First-principles data

Task: estimate the RS-DDH result for scheelite-type YVO$_4$.
Answer: calculated minimum direct band gap 4.834 eV
When YVO4 (zircon, I41/amd) is measured, the band gap is 3.8 eV (single crystal, optical absorption and reflectance).

Q: What does r²SCAN+SOC give for 2H-Ge$_{0.5}$Si$_{0.5}$ (remark: The undoped crystal's own electrons and holes change the coefficient by 10 μV/K or more up to 10¹⁸ per cm³ at 600 K and up to 10¹⁹ at 900 K, and the second set's often at heavier doping and lower temperature too. Those values, of which some even have their sign reversed, hang on the gap, and on giving electrons and holes the same relaxation time. r2SCAN usually makes a gap too narrow. HSE06 gives these bands a gap of 0.91 eV)?
A: The undoped a-axis Seebeck coefficient at 600 K is -237 μV K⁻¹, the undoped a-axis Seebeck coefficient at 900 K is -205 μV K⁻¹, the c-axis Seebeck coefficient α$_c$ (undoped, T = 600 K) is -166 μV K⁻¹ and the c-axis Seebeck coefficient α$_c$ (undoped, T = 900 K) is -115 μV K⁻¹.

Task: estimate the HSE06 result for a Ti dopant on a Ga site complexed with a Zn dopant on a Ga site in β-Ga$_2$O$_3$ (C2/m).
Answer: (+1/+2) thermodynamic transition level above the valence band edge 0.31 eV, (+1/+2) thermodynamic transition level below the conduction band edge 3.88 eV, (0/+1) thermodynamic transition level above the valence band edge 0.60 eV, (0/+1) thermodynamic transition level below the conduction band edge 3.58 eV, (-1/0) thermodynamic transition level above the valence band edge 4.08 eV and (-1/0) thermodynamic transition level below the conduction band edge 0.11 eV

Task: estimate the r2SCAN result for FeSeS (P2$_1$3).
Answer: formation energy per atom -0.37 eV/atom

Task: estimate the r2SCAN result for CuGaAl$_4$Se$_8$ (P-42m).
Answer: electron–LO-phonon coupling constant α$_e$ 0.519, stabilisation energy of the electron polaron 19 meV, e⁻ polaron eff. mass 0.32 m_0, Fröhlich polaron coupling constant for holes 1.42, stabilisation energy of the hole polaron 50 meV and polaron mass for holes 2.4 m_0

Q: What does r²SCAN+rVV10 give for Cs$_2$NiP$_2$S$_6$ (P2$_1$/c)?
A: The Pugh's ratio B/G is 1.85, the longitudinal sound velocity is 3.33 km s⁻¹, the v$_t$ is 1.87 km s⁻¹, the average acoustic velocity is 2.08 km s⁻¹, the Debye temperature T$_D$ is 209 K and the κ$_{min}$ is 0.45 W m-1 K-1.

Q: What does PBEsol give for Ir$_3$Ga$_2$Al (P4/mmm)?
A: The bulk modulus B$_0$ is 245 GPa.

Task: estimate the HSE06 result for Ca2GaIrO6 (P21/c).
Answer: maximum absolute local magnetic moment on Ir (atomic-sphere integration) 0.88 Bohr magnetons and maximum absolute local magnetic moment on O (atomic-sphere integration) 0.18 Bohr magnetons

Q: What does r²SCAN+rVV10 give for BaSb2F12 (P-1)?
A: The formation energy per atom is -2.94 eV/atom.

Task: estimate the r²SCAN+DMFT at 600 K with a fixed double counting result for Fe$_5$ZnN$_2$ (Cmmm) (double counting: fixed, bands: r2scan, kelvin: 600).
Answer: minimum of the magnetic-ion character at the VBM and at the CBM (DMFT, 0 if gapless or if the gap is set by a wide band) 0.00 %

Task: estimate the r2SCAN result for interstitial vanadium (V, which isn't a vacancy) in diamond cubic Si (Fd-3m).
Answer: (+1/+2) thermodynamic transition level above the valence band edge 0.20 eV and (0/+1) thermodynamic transition level above the valence band edge 0.55 eV

Q: What does r²SCAN with HSE06 band edges give for a Mn dopant on a Mg site in CaMgSi$_2$O$_6$ diopside?
A: The emission bandwidth at 300 K for electron capture by a center of charge +1 is 0.84 eV.